Simulation summary

HSE06 gives BaO8ThV2 (No. 164) a calculated band gap of 5.16 eV.
GW (G0W0@HSE06) gives AlCu2InOSe3 (No. 1) a calculated band gap of 0.90 eV.
PBEsol gives As4CuZr2 (No. 115) a calculated band gap of 0.00 eV.
HSE06 gives CdSe4Zn3 (No. 5) a calculated band gap of 2.17 eV. Experiment gives CdSe4Zn3 (alloy, F-43m) a band gap of 2.46 eV (film, 15 K, photoluminescence).
PBEsol gives a (1 0 0)-oriented CaGe6Mn4 surface (No. 121) (9.5 Å film) a calculated band gap of 0.00 eV.
HSE06 predicts that Np2PtRbS4 (No. 63) has a calculated band gap of 0.00 eV.
HSE06 gives C12H16AgBF4N4O2 (No. 81) a calculated band gap of 6.60 eV.
HSE06 gives CuSnSb2 (I-42d) (+1.5% biaxial strain in the (001) plane, other dimensions held) a calculated band gap of 0.00 eV.
r2SCAN gives In7Pt3 (No. 229) a calculated band gap of 0.00 eV.
HSE06 gives a (10-11)-oriented GaO3Si surface (No. 162) (10.1 Å film) a calculated band gap of 4.77 eV.
HSE06 gives MgNi2Sb2Ti (No. 122) a calculated band gap of 0.54 eV. As measured, MgNi2Sb2Ti (alloy, F-43m) has a band gap of 0.22 eV (thermal activation of electrical conductivity).
HSE06 predicts that MnNi3 (No. 139) has a calculated band gap of 0.00 eV. Experimentally, MnNi3 (ordered fcc, Pm-3m) has a band gap of 0 eV (metallic, no gap).
DD-RSH-CAM gives Al8AsP7 (No. 160) a calculated band gap of 2.12 eV.
PBEsol predicts that N6NbV2Zr3 (No. 156) has a calculated band gap of 0.00 eV.
r2SCAN predicts that CDP (No. 14) has a calculated band gap of 5.97 eV.
HSE06 gives C16H24N2NiO10S2 (No. 2) a calculated band gap of 3.88 eV.
r2SCAN gives Au2BiCuSe4 (No. 121) a calculated band gap of 0.00 eV.
HSE06 gives C3H9Cl2N5 (No. 2) a calculated band gap of 5.00 eV.
r2SCAN+U predicts that Ni2O6SiTi (No. 14) has a calculated band gap of 3.34 eV.
HSE06 gives a (10-10)-cut slab of GeMn2 (about 14 Å thick) a calculated band gap of 0.00 eV.
HSE06 gives C2Cl6S7 (No. 2) a calculated band gap of 3.88 eV.
PBEsol predicts that Mn2B (I4/mcm) has a calculated band gap of 0.00 eV. Experimentally, Mn2B (phase not stated) has a band gap of 0 eV (a metal, no gap).
HSE06 predicts that AgAlGeTe4 (No. 82) has a calculated band gap of 1.28 eV.
r2SCAN0 gives hexagonal lanthanum(III) bromide (on the r2SCAN+rVV10 structure) a calculated band gap of 5.66 eV. In the lab, LaBr3 (P63/m) shows a band gap of 5.9 eV.
r2SCAN+rVV10 predicts that C24H26N4O14 (P-1) has a calculated band gap of 2.80 eV.
r2SCAN+SOC gives Ga2Sn4BiAs (Aem2) (+3.6% biaxial strain in the (001) plane) a calculated band gap of 0.00 eV.
TASK predicts that VGe2 (I4/mmm) (+3.6% shear strain between [001] and [110]) has a calculated band gap of 0.00 eV.
HSE06 predicts that Bi2ZnFeO6 (P4mm) has a calculated band gap of 0.18 eV.
HSE06 predicts that K3N2O5Rb (No. 71) has a calculated band gap of 1.39 eV.
PBEsol gives a (0 1 0)-oriented Au2BaGeTe4 surface (No. 23) (4.0 Å film) a calculated band gap of 1.29 eV.
r2SCAN predicts that iridium (No. 166) has a calculated band gap of 0.00 eV. In the lab, Ir (Fm-3m) shows a band gap of 0 eV (a metal, no gap).
r2SCAN predicts that LiInS2 (Pna21) has a calculated band gap of 2.76 eV. When it is measured, the band gap is 3.57 eV (298 K).